When LaPt2B2C (lanthanum platinum borocarbide) (space group I4/mmm, No. 139) is calculated with PBEsol with the coupling to phonons, the electronic specific heat coefficient γ is 8.60 mJ/(mol K²).

In the lab, IrSbTi (F-43m) shows a smallest direct gap of 2.4 eV (powder, diffuse reflectance). When half-Heusler IrSbTi is calculated with hybrid DFT (HSE06), the computed minimum direct energy gap is 2.606 eV.

We ran r²SCAN+U on Co2Li5MnO8 (space group P-1, No. 2) and found that its magnetic moment per atom is 0.00 μB per atom.

When fluorite-type PtGa2 (space group Fm-3m) is calculated with DFT (PBEsol), the K0 is 131 GPa.